Calculated properties

Task: estimate the PBEsol+DMFT result for BeCu4S5 (R3m) (-1% biaxial strain in the (11-20) plane).
Answer: electronic specific heat coefficient 14.91 mJ/(mol K²)

As measured, Co (P63/mmc) has a Sommerfeld coefficient of 4.38 mJ/(mol K²) (from the low-temperature heat capacity).
Task: estimate the PBEsol+DMFT result for fcc Co.
Answer: electronic specific heat coefficient 10.78 mJ/(mol K²)